r²SCAN+rVV10 gives tetragonal Ba₂IrAgN (space group P4/mmm) (remark: metallic, and in good metals electrons carry most of the heat) a K/μ of 2.10, a longitudinal speed of sound of 3.80 km s⁻¹, a shear-wave speed cs of 2.05 km s⁻¹, a mean sound velocity vm of 2.29 km s⁻¹, a Debye temperature of 233 K and a glass limit of κ_lat of 0.52 W/m·K.
r2SCAN predicts that orthorhombic K₄Cu₃Ag (space group Pmm2) has a V/N of 33 Å³/atom.
SevenNet-l3i5 (machine-learned potential) gives ZnAgCu (space group P3m1) an elastic stiffness c44 of 23.04 GPa, an isotropic Poisson ratio (VRH) of 0.399, a longitudinal wave speed cL in a polycrystal of 4.090 km s⁻¹, a transverse elastic wave velocity in the polycrystal of 1.675 km s⁻¹ and a ΘD (elastic) of 228.6 K.
r2SCAN gives orthorhombic VCrCoIr (space group Pmmm) a modulus of the chromium nuclear quadrupole coupling e²Qq/h of 7.88 MHz, a highest NQR transition frequency for Cr of 4.48 MHz, an EFG tensor eigenvalue Vzz for Co of 4.56 ×10²¹ V/m², a modulus of the cobalt nuclear quadrupole coupling e²Qq/h of 46.3 MHz and a highest NQR transition frequency for Co of 9.93 MHz.
r²SCAN+rVV10 predicts that rhombohedral UHSeS (space group R3m) has an EFG tensor eigenvalue Vzz for S of 1.19 ×10²¹ V/m², a ηQ(S) of 0.00, a modulus of the sulfur nuclear quadrupole coupling e²Qq/h of 2.00 MHz and a highest NQR transition frequency for S of 0.998 MHz.
r²SCAN+U+rVV10 predicts that rhombohedral PbMnIn₂I₆ (space group R3) has an EFG tensor eigenvalue Vzz for Pb of 2.44 ×10²¹ V/m², a ηQ(Pb) of 0.04, an EFG tensor eigenvalue Vzz for Mn of 0.22 ×10²¹ V/m², a ηQ(Mn) of 0.00, a modulus of the manganese nuclear quadrupole coupling e²Qq/h of 1.74 MHz and a highest NQR transition frequency for Mn of 0.521 MHz.
r2SCAN gives orthorhombic BaCrS₃ (space group P2₁2₁2₁) a D_calc of 3.48 g cm⁻³, an E_hull (compound itself excluded from the hull) of 143 meV/atom and a cohesive energy of 4.26 eV/atom.
r²SCAN+rVV10 gives P63/mmc Pt2Si3(0001) on Pn-3m Cu2O(111) (remark: this method failed a lab check: work of separation) a separation work of 2.23 J m-2.
PBEsol gives L12 VPd₃ (remark: not the ground state) a mean density of states in a window of roughly ±0.2 eV centred on EF of 1.143 states/eV per atom, an average Fermi velocity of 2.231 10⁵ m/s, a spin polarisation in the vicinity of the Fermi level of 89.91 % and a largest single-site spin moment (m_max) of 1.314 μB.
r2SCAN predicts that Zr6Pt7Ga16 (space group Fm-3m) has an interband part of Im ε(ω) at a photon energy of 3 eV of 20 and an interband part of Im ε(ω) at a photon energy of 5 eV of 13.
r²SCAN+rVV10 gives Na (110) bonded to tetragonal zirconia-structured ZrO₂ (101) (remark: this method failed a lab check: a work of adhesion's change between two substrates) an ideal work of separation (W_sep) of 0.530 J m-2, an interfacial work of adhesion (bounded above by 2γ of the metal) of 0.526 J m-2 and an equilibrium wetting angle θeq of 0 degrees.
PET-MAD-S 1.6 (machine-learned potential) gives tetragonal PtCdAgZn (space group P4mm) a V/N of 17 Å³/atom.
r²SCAN with HSE06 band edges gives the Mg_Ge defect in orthorhombic MgGeO₃ (space group Pbca) (Wyckoff position 8c at (0.19, 0.03, 0.84)) an unpaired-spin count for q = +2 of 0.00, an unpaired-spin count for q = +1 of 1, an unpaired-spin count for q = 0 of 0.00, an unpaired-spin count for q = -1 of 1 and an unpaired-spin count for q = -2 of 0.00.
r²SCAN+rVV10 with HSE06 band edges predicts that O on S's site in PtP2S6 (space group C2) (site 4c at 0.24 -0.0 0.76, in the growth that favours it most) has a ΔHf (EF = E_VBM + Eg/2) of 1.12 eV.
r2SCAN gives LaIr2As2 (space group P4/nmm) a lanthanum 5d density of states at the Fermi energy per eV per lanthanum atom of 0.46, a lanthanum 4f density of states at the Fermi energy per eV per lanthanum atom of 0.11, an iridium 5d density of states at the Fermi energy per eV per iridium atom of 0.47, an arsenic 4s density of states at the Fermi energy per eV per arsenic atom of 0.046 and an arsenic 4p density of states at the Fermi energy per eV per arsenic atom of 0.26.
r2SCAN predicts that tetragonal La₂Pd₂Zn (space group P4/mbm) has an ωp of 3.57 eV, a Fermi-surface rms average of vF of 4.46 ×10⁵ m/s, a ρλ of 18.3 ×10⁻¹⁶ Ω m², a minimum plasma energy ħω_p of 3.41 eV, a maximum plasma frequency of 3.86 eV and a resistivity × MFP along the best axis of 14.3 ×10⁻¹⁶ Ω m².
r²SCAN+rVV10 predicts that rhombohedral KTlPb₂Br₆ (space group R3) has an energy above the hull (EAH) of 52 meV/atom, a cohesive energy of 3.02 eV/atom, a D_calc of 5.06 g cm⁻³ and a formation energy E_f calculated with spin–orbit coupling (SOC) of -1.112 eV/atom.
r2SCAN predicts that tetragonal LiZrP (space group I4/mmm) has a mean imaginary dielectric constant ε₂ due to interband transitions at wavelengths of 800 to 2500 nm of 21.
HSE06 gives wurtzite LaN (space group P6₃mc) a high-frequency dielectric constant ε∞ of 5.97, a refractive index n of 2.44, a birefringence Δn of 0.005, a normal-incidence reflectance below the band gap of 0.176 and an αel of 6.53 Å³ per formula unit.
r²SCAN+SOC predicts that electrons in InGa2N3 (space group Cc) has a Seebeck coefficient at 900 K and a carrier concentration of 1e+18 cm⁻³ of -374 uV/K, a Seebeck coefficient at 900 K and a carrier concentration of 1e+19 cm⁻³ of -190 uV/K and a Seebeck coefficient at 900 K and a carrier concentration of 1e+20 cm⁻³ of -68 uV/K.
r2SCAN predicts that tetragonal BiCu₂O₄ (space group I4₁/a) has a shear modulus of elasticity of 48.4 GPa, a modulus of elasticity in tension of 132 GPa, a Poisson's ratio (μ) of 0.36, a D_calc of 8.19 g cm⁻³, a bulk modulus of elasticity of 153 GPa and a Ranganathan–Ostoja-Starzewski anisotropy index of 1.3.
PET-MAD-S 1.6 (machine-learned potential) predicts that triclinic LuMoO₄Cl (space group P1̄) (remark: without LO-TO splitting) has a highest-frequency Γ mode without LO–TO splitting of 932 cm-1.
As measured, LuIr (Pm-3m) has a Debye temperature of 254.7 K (cubic, CsCl type, calorimetric, relaxation calorimetry). r2SCAN gives B2 LuIr (space group Pm3̄m) (remark: metallic, and in good metals electrons carry most of the heat) a K/μ of 3.11, a longitudinal speed of sound of 3.73 km s⁻¹, a shear-wave speed cs of 1.77 km s⁻¹, a mean sound velocity vm of 1.99 km s⁻¹, a Debye temperature of 224 K and a glass limit of κ_lat of 0.58 W/m·K.
r2SCAN gives monoclinic Cu₃In₃Ta₂S₈ (space group C2) an energy above the hull (EAH) of 116 meV/atom, a cohesive energy of 4.35 eV/atom, a D_calc of 4.70 g cm⁻³ and a formation energy E_f calculated with spin–orbit coupling (SOC) of -0.695 eV/atom.